Calculated properties

crystal; space group; case; measured; functional; remark; result
Ba2CaSnTe4; P2/m; -; -; DFT-r2SCAN; -; frequency of the lowest Γ-point optical mode (negative values denote imaginary frequencies) 33.48 cm^-1
perovskite caesium calcium chloride; -; -; -; DFT-PBEsol; -; frequency of the lowest Γ-point optical mode (negative values denote imaginary frequencies) 45.35 cm^-1
Ge2V2O7; C2/c; -; -; r2SCAN+U; -; "electron effective mass m_e* along the b direction 5.5 m₀; electron effective mass along a direction 23° from the reciprocal axis c* 6.7 m₀; electron effective mass along a direction 23° from [100] 44 m₀"
strontium carbonate; R3m; +2% strain along [1-100], no Poisson relaxation; -; DFT-r2SCAN; -; calculated lowest direct band-gap energy E_dir 5.340 eV
herzenbergite (stannous sulfide); -; -1.5% (001) biaxial strain; unstrained SnS (Pnma): volume 24.54 Å³/atom (diffraction); DFT-PBEsol; doubtful: it relaxed to a cell whose proportions differ from the given one's by over 8%; mean atomic volume 23.1 Å^3/atom
HfSeH2; R-3m; -1% (0001) biaxial strain; -; rVV10; without LO-TO splitting; highest optical phonon frequency at Γ 1343 cm^-1
NaBi2Cl7; P-1; -; -; r2SCAN+rVV10; -; "principal component of the electric field gradient at the sodium site 0.29 ×10²¹ V/m²; η_Q(Na) 0.88; Na NQCC (absolute value) 0.718 MHz; highest pure quadrupole resonance frequency of sodium 0.403 MHz"
Ga3AlP2Sb2; Amm2; -; -; DFT (LDA); doubtful: the gap is so narrow that the bands may be crossed or inverted; calculated band gap E_g 0.10 eV